- monoclinic Rh2BaP2 (space group C2/c, #15): r²SCAN (remark: metallic, and in good metals electrons carry most of the heat) bulk/shear modulus ratio 2.79, longitudinal wave speed cL 5.09 km/s, transverse sound velocity 2.51 km/s, mean sound velocity vm 2.81 km/s, T_Debye 309 K, lower limit of lattice thermal conductivity 0.77 W/m-K; vs measured: Rh2BaP2 (I4/mmm): Debye temperature 268 K (polycrystal, calorimetric, T^3 term of the specific heat)